{"formula": "Al2GeS", "sg": "I-42d", "case": "electrons", "xc": "HSE06 + SOC", "thermopower S with 1e+18 carriers/cm³ at 600 K [uV/K]": -524, "thermopower S with 1e+19 carriers/cm³ at 600 K [uV/K]": -329, "thermopower S with 1e+20 carriers/cm³ at 600 K [uV/K]": -157, "thermopower S with 1e+21 carriers/cm³ at 600 K [uV/K]": -51}
{"formula": "Ti6WMoC4", "sg": "R3m", "xc": "r2SCAN", "electrical resistivity at 300 K [μΩ-cm]": 51.0}
{"formula": "NaLiIrF6", "sg": "P-31c", "xc": "r2SCAN", "onset of opposite-spin states below the top of the valence band [eV]": 0.28, "conduction band edge splitting ΔEc between spin channels [eV]": 2.79}
{"formula": "Hg4STe3", "sg": "P3m1", "xc": "PBEsol", "softest optical mode frequency at q = 0 (negative if unstable) [1/cm]": 16.17}
{"formula": "fluorite-type PrH2", "case": "NM calculation", "xc": "r2SCAN", "volume per atom [Å³ per atom]": 14.3, "measured": "PrH2 (Fm-3m): volume = 13.80 Å³/atom (diffraction)"}
{"formula": "Au2 Ba1 S2", "sg": "I4_1/amd, #141", "case": "(100) facet", "xc": "r2SCAN", "surface energy σ [J/m2]": 0.48}
{"formula": "Ag3 Sb1 Te4", "sg": "C2/m, #12", "case": "bismuth substituting for tellurium (BiTe) (next to 4 Ag and 2 Sb), 1/12 substitution", "xc": "SCAN+rVV10", "remark": "doubtful: it includes the strain energy of another functional's geometry", "ΔE_sub [eV]": 0.41}
{"formula": "C15 TaV2", "xc": "PBEsol", "elastic stiffness c33 [GPa]": 274, "elastic stiffness c44 [GPa]": 31.5, "elastic stiffness c66 [GPa]": 31.5}